Simulation summary

[r²SCAN] rhombohedral K4Ru(NO2)6 (potassium hexanitroruthenate(II)) in R-3: elastic shear modulus = 11.8 GPa, Young modulus = 29.5 GPa, Poisson ratio (ν) = 0.25, calculated density = 2.51 g/cc, inverse volume compressibility = 19.9 GPa, A_U = 0.24
[r²SCAN] chalcopyrite copper gallium disulfide: average volume per atom = 19 Å3/atom; vs experiment: volume = 18.72 Å³/atom (diffraction)